r2SCAN predicts that Ti4ZnSi2B4 (space group Cmmm) has a cell volume per atom of 11.3 Å3/atom.
r2SCAN predicts that SnSi4O9 (space group C2, No. 5) (at 1.5 GPa) has a cell volume per atom of 11.0 Å3/atom.
In the lab, SiC (R3m) shows a volume of 10.34 Å³/atom (diffraction). r²SCAN+rVV10 gives SiC (space group P-6m2, No. 187) a cell volume per atom of 14.0 Å3/atom.
r²SCAN+rVV10 gives N3SO2F (space group Cc) a cell volume per atom of 13.6 Å3/atom.